DFT results

formula	space group	theory	result	experiment
Ti3C2Si	P6_3/mmc	r2SCAN+SOC	average volume per atom 12 Å³/atom	volume = 11.96 Å³/atom (diffraction)
Mg2Cd2S3Se	P3m1	DFT-r2SCAN	lowest Γ-point phonon frequency excluding acoustic modes (imaginary reported as negative) 33.55 cm⁻¹; mean κ_lat (T = 300 K) 9.579 W m⁻¹ K⁻¹; κL (⊥ c, 300 K) 11.40 W m⁻¹ K⁻¹; κph ∥ c at room temperature 5.932 W m⁻¹ K⁻¹; mean phonon thermal conductivity κph at room temperature, excluding phonon-isotope scattering 9.954 W m⁻¹ K⁻¹	-
X1-Ho2SiO5	-	DFT-r2SCAN	mean atoms-in-molecules (AIM) charge on Ho 2.24 e; mean atoms-in-molecules (AIM) charge on Si 3.31 e; mean atoms-in-molecules (AIM) charge on O -1.56 e	-
Ag2Bi2SeS3	Imm2	r2SCAN shifted to the HSE06 gap	na(589 nm) 4.13; RI at 589 nm (along b) 3.81; RI at 589 nm (along c) 4.41	-
Mg-doped Ni at 600 K	-	DFT-r2SCAN	free energy of solute segregation to grain boundaries -0.566 eV; segregation energy at the most favorable site -0.675 eV; misfit volume ΔV 4.36 Å^3	-
ZrCoNiSi2	I-4m2	DFT-r2SCAN	electronic density of states at the Fermi level N(EF) 0.36 per eV per atom	-
Sc3AlB	Pm-3m	DFT-r2SCAN	volumetric mass density 2.86 g/cm^3; energy relative to the most stable decomposition products 162 meV per atom; electronic DOS g(EF) 0.97 per eV per atom	-
LaPd4Se2	P4_2/mnm	DFT-r2SCAN	ρ × λ (worst axis) 42.9 ×10⁻¹⁶ Ω m²	-